DFT results

According to r2SCAN meta-GGA, Fe5O4S in P63/mmc has a volume of 10.7 Å³ per atom.
At the r²SCAN with HSE06 band edges level, a N dopant on a S site (N(S)) in β-LaS₂ (site 4c at 0.1 0.25 0.66, in the growth that favours it most) shows a defect formation enthalpy with the Fermi energy at midgap of 3.00 eV.
At the r²SCAN+rVV10 level, Cl₅FReTl₂ in I4mm shows an energy separation to the next valence band of the same spin of 0.03 eV.
According to HSE06 hybrid DFT, Ag₃Au₃Pt₂ in Fmmm has a DOS within ~0.4 eV of EF of 0.258 states/eV per atom, a Hill shear modulus of 41.42 GPa, a VRH-averaged elastic modulus E of 113.6 GPa, a Γ-point frequency of the computational cell's topmost phonon branch of 176.7 cm⁻¹, a Hill-averaged Poisson ratio of 0.372 and a polycrystalline longitudinal elastic wave velocity vl of 3.552 km s⁻¹.
According to r²SCAN shifted to the HSE06 gap, wurtz-stannite Ag₂CdGeS₄ has a refractive index n (λ → ∞) of 2.44, an electronic part of the relative permittivity (εel) of 5.95, a refractive index n (λ = 589 nm) of 2.70, a birefringence Δn at long wavelengths of 0.075, a birefringence value (Δn) at λ = 589 nm of 0.205 and an optical absorption edge at 1 μm⁻¹ (direct transitions only) of 1.94 eV.
At the r2SCAN meta-GGA level, CoGdOsSi₂ in I4̄m2 shows a Gd-site Vzz of -12.7 ×10²¹ V/m², an EFG asymmetry parameter η at the Gd site of 0.00, a Gd quadrupolar coupling constant CQ (absolute value) of 391 MHz, a highest Gd NQR frequency of 196 MHz, a Co-site Vzz of -1.09 ×10²¹ V/m² and an EFG asymmetry parameter η at the Co site of 0.02.
According to r2SCAN meta-GGA, GaLa₂Ni₄Sb₃ in P4̄m2 has a CIE L* of 73, a color coordinate a* of -1, a b* coordinate in CIELAB colour space of 6 and a metric chroma C*ab of 7.
According to HSE06 hybrid DFT, HgS₄Zn₃ in Cm (at 0.5 GPa) (remark: without LO-TO splitting) has a highest-frequency Γ mode without LO–TO splitting of 332 cm⁻¹.
At the r2SCAN meta-GGA level, Ni₂Pd₄Pt₃ in C2/m shows a volume of 14.3 Å³ per atom.
According to r²SCAN+D3(BJ), GaS₃Sb₃Te₃ in Pm (-1.5% uniaxial strain along [010]) has an optical reflectance for 589 nm light of 53.79 %, a refractive index n (λ = 589 nm) of 4.633, a refractive index n (λ = 193 nm) of 1.206 and a 193 nm extinction coefficient of 1.708.
According to DFT (PBEsol), Ag₂GeHgS₂Se₂ in Fmm2 has a heat of formation of -0.20 eV atom⁻¹.
At the DFT (PBEsol) level, CoTe₅ in Cmmm shows a DOS within ~0.2 eV of EF of 0.600 states/eV per atom.
At the r²SCAN+rVV10 level, C₅H₃N₃ in P2₁2₁2₁ shows a mean Bader charge on carbon atoms of 0.68 e, a mean Bader charge on hydrogen atoms of 0.11 e and a mean Bader charge on nitrogen atoms of -1.25 e.
At the r²SCAN with hybrid band edges level, the a-Zr₀.₇La₀.₃O₁.₈₅/GaN interface (remark: a learned potential made the glass) shows a valence-edge offset (hole barrier) of 1.181 eV.
At the r2SCAN meta-GGA level, the N interstitial (Nᵢ) in Mg₃Si₂ in P4/mbm (remark: sensitive to the k-mesh) shows a binding energy (BE) of one additional N atom of 0.95 eV.
At the r²SCAN+rVV10 shifted to the HSE06 gap level, Br₆LiPaRb in P3̄1c shows an optical absorption edge at 1 μm⁻¹ (direct transitions only) of 4.73 eV, a theoretical onset–gap separation (E_onset − E_gap) of 1.35 eV, an optical absorption edge at 10 μm⁻¹ (direct transitions only) of 5.87 eV, an absorption coefficient at 589 nm from direct transitions of 0.00 per μm and a theoretical maximum power conversion efficiency of a 0.5 μm thick solar cell from direct absorption of 0.1 %.
According to r2SCAN meta-GGA, BiMgZn₄ in F4̄3m has an interband contribution to ε2 at 3 eV of 8.9 and an interband contribution to ε2 at 5 eV of 1.7.
At the r2SCAN meta-GGA level, Fe₃VZr₂ in R3̄m (remark: metallic, and in good metals electrons carry most of the heat) shows a ratio of bulk to shear moduli (K/G) of 1.69, a longitudinal speed of sound of 5.48 km s⁻¹, a transverse sound velocity of 3.15 km s⁻¹, an average elastic wave velocity vm of 3.50 km s⁻¹, a Debye temp. of 419 K and a κ_min of 1.1 W/m-K.
According to r2SCAN meta-GGA, H₅IrY in Immm has a bandwidth of hyperbolic dispersion of 1.97 eV and a mean imaginary dielectric constant ε₂ due to interband transitions at wavelengths of 800 to 2500 nm of 0.17.
In the lab, AlFe2Ni (F-43m) shows a saturation moment per atom of 1.115 μB (inverse Heusler, Hg2CuTi type, SQUID magnetometry). According to r2SCAN meta-GGA, inverse Heusler AlFe₂Ni has a magnetization M of 1.27 μB per atom.
According to r²SCAN+rVV10, C13H22O3 in P21 has a per-atom electron population of the occupied C(2p) states of 2.9, a centroid of the occupied C 2p PDOS (E_VBM = 0) of -4.27 eV, a per-atom electron population of the occupied H(1s) states of 0.7, a centroid of the occupied H 1s PDOS (E_VBM = 0) of -4.77 eV, a per-atom electron population of the occupied O(2p) states of 4.6 and a centroid of the occupied O 2p PDOS (E_VBM = 0) of -3.51 eV.
At the RPBE level, the (001) face of N₄ScTi₃ in Cmmm shows an Ead of N using RPBE of -1.50 eV.
According to PBEsol+DMFT, CrGaMgO₄ in Imma (remark: not the ground state) has a maximum long-time d-shell magnetic moment in the paramagnetic phase of 2.931 Bohr magnetons and a largest equal-time local magnetic moment of any d shell of 3.066 Bohr magnetons.
According to r2SCAN meta-GGA, Ba2MgAu3As4 in P-4m2 has an Au–As nearest-neighbor distance of 2.66 angstrom, a Mg–As nearest-neighbor distance of 2.76 angstrom and a Ba–As nearest-neighbor distance of 3.49 angstrom.